Calculated properties

At the MS-PBEl level, TiAuAl in P6₃/mmc (-0.75% (101̄0) biaxial strain) shows a computed band gap of 0.0 eV.

At the HSE06 level, BeCd₂Te₃ in P3m1 (-1.2% (0001) biaxial strain) shows a computed band gap of 1.8 eV.

According to HSE06, Li5Co3O8 in P1 has a computed band gap of 2.5 eV.

At the r2SCAN level, CsPaMoO6 in Imma shows a computed band gap of 1.8 eV.

At the rev-vdW-DF2 level, cadmium diarsenide (CdAs₂) in Pna2₁ shows a computed band gap of 0.7 eV. Experiment gives CdAs2 (I4122) a band gap of 1.0 eV (approximate value, crystalline).

According to r2SCAN, HfIn₃N₄ in Pm3̄m ((110)-plane biaxial strain: +1.6%, cell clamped out of plane) has a computed band gap of 0.0 eV.

At the HSE06+D3(BJ) level, C₃H₆N₈ in P1̄ (pressure: 1.5 GPa) shows a computed band gap of 5.2 eV.

According to r²SCAN+SOC, CuAsSe in P-3m1 has a computed band gap of 0.0 eV.

According to r2SCAN, MgZn2O3 in Imm2 has a computed band gap of 2.0 eV. In experiments on MgZn2O3 (alloy, P63mc), the band gap is 3.99 eV (film, optical transmission).

According to HSE06, potassium triniobate (KNb₃O₈) in Pmmn has a computed band gap of 4.1 eV. As measured, KNb3O8 (Cmcm) has an optical gap of 3.06 eV (solid-state synthesis, photocatalyst powder).

At the r2SCAN level, MnCoRhGa in F4̄3m shows a computed band gap of 0.0 eV.

At the HSE06 level, Lu₄Ir₂AgAuC₂ in I4/mmm (+3.38% shear deformation between [100] and [001]) shows a computed band gap of 0.0 eV.

According to HSE06, a randomly substituted solid solution of (Ag₀.₆₂₅Cu₀.₃₇₅)₂ZnSiS₄ in Pc has a computed band gap of 2.9 eV.

At the HSE06 level, TaNi₂TeSe in Pnma shows a computed band gap of 0.0 eV.

At the DD-RSH-CAM with spin-orbit coupling level, rock-salt strontia (geometry: r2SCAN) shows a computed band gap of 6.4 eV. Experimentally, it has a band gap of 5.9 eV (rock-salt).

At the DD-RSH-CAM with spin-orbit coupling level, NaCuMgSiS₄ in Pc shows a computed band gap of 4.8 eV.

According to AM05, Fe2As2O7 in P21/c has a computed band gap of 0.0 eV.

According to r2SCAN, Cs2RuO2F4 in C2/m has a computed band gap of 1.4 eV.

According to r2SCAN, calcium gallate (CaGa₂O₄) in Pna2₁ has a computed band gap of 3.8 eV.

At the DD-r²SCANH level, beta-Al2TiO5 in Cmcm shows a computed band gap of 5.9 eV.

At the HSE06 level, the (110) surface of Ta2S3 in P21/m (5.7 Å film) shows a computed band gap of 0.3 eV.

According to HSE06, Rb5UTe5 in C2/m has a computed band gap of 1.1 eV.

According to HSE06, BaGaSb in P3m1 has a computed band gap of 0.4 eV.

At the HSE06 level, a (110) slab of Zr₃Ti₂Zn in P4/mmm (8.6 Å thin film) shows a computed band gap of 0.0 eV.